{"compound": "Tm2O3", "space_group": "C2/m", "method": "r²SCAN", "remark": "4f levels left out", "calculated least direct gap [eV]": 4.98, "measured": "Tm2O3 (Ia-3): band gap = 5.4 eV (optical edge)"}
{"compound": "MgHg4Te5", "space_group": "I-4m2", "method": "HSE06", "calculated least direct gap [eV]": 0.49, "calculated band gap with spin-orbit coupling [eV]": 0.20, "calculated least direct gap with spin-orbit coupling [eV]": 0.20}
{"compound": "H3O13SbTe3", "space_group": "R3m", "method": "HSE06", "calculated least direct gap [eV]": 2.86, "calculated band gap with spin-orbit coupling [eV]": 2.57}
{"compound": "VMnCs2S4", "space_group": "Fddd", "method": "HSE06", "calculated least direct gap [eV]": 2.25}